zinc-blende cadmium(II) selenide, biaxially strained by -1.2% in the (110) plane / Stillinger-Weber (force field) / volume 27.2 Å³ per atom [expt.: unstrained CdSe (P63mc): volume 28.05 Å³/atom (diffraction)]
uranium dinitride (Fm-3m), (111) face, 18.1 Å thick film / DFT-PBEsol / computed band gap 0.74 eV
Ba3BiN2 (Cmcm) / DFT-HSE06 / computed band gap 1.05 eV
WRu3 (P-6m2), (10-10) surface, ending in 2 Ru over WRu / DFT-r2SCAN / work function 4.68 eV
CdInAsS (R3m), As vacancy, in the growth limit that most favours this defect / r²SCAN+rVV10 with HSE06 band edges (remark: further charges may be stable) / formation energy with Fermi level in mid gap 1.77 eV
Sc6InBi (P4/mmm) / DFT-r2SCAN / site moments (In) -0.06 μB / site moments (Bi) -0.05 μB
Ba3(BO3)As (P63/mmc) / r²SCAN + spin-orbit coupling / undoped conductivity over relaxation time (a, 900 K) 7.9e-05 ×10¹⁸ per Ω m s / undoped conductivity over relaxation time (c, 900 K) 0.00047 ×10¹⁸ per Ω m s
RbBa2O6At (R-3) / HISS+SOC / lowest optical phonon at the zone centre (negative if imaginary) 71.65 cm⁻¹
molybdenum phosphide (10-11) [P-6m2]/iron trigallide (111) [P42/mnm] junction, lattice match 2 / r²SCAN+rVV10 / shortest distance across 2.34 Å / interface dipole 0.523 eV
La7SiBi2N2 (I4/mmm) / r²SCAN+rVV10 / mean interband ε2 from 800 to 2500 nm 18
CaBiTaO5 (Pbca) / DFT-HSE06 / computed band gap 4.33 eV
Sc2Ni12Si7 (P-3) / DFT-r2SCAN / permittivity at 633 nm (ε1) 0.19 / permittivity at 633 nm (ε2) 19
Zn4SiS6 (Cc) / DFT-r2SCAN / mean Bader charge (Zn) 0.99 e / mean Bader charge (Si) 2.78 e / mean Bader charge (S) -1.12 e
Tl2GeS4 (P21/c) / DFT-r2SCAN / electronic permittivity by r2SCAN 6.34
low-temperature Ru2Ge3, Ga atom occupying a Ge lattice site, defect on 8d at 0.17, 0.07, 0.59, under the growth conditions where it forms most easily / r²SCAN with HSE06 band edges / formation energy with Fermi level at valence band top (charge 0) 0.17 eV / formation energy with Fermi level at valence band top (charge -1) 0.17 eV
Ra3Ti2S7 (I4/mmm) / r²SCAN+rVV10 / mean Bader basin volume (Ra) 29.3 Å³ / mean Bader basin volume (Ti) 8.9 Å³ / mean Bader basin volume (S) 27.6 Å³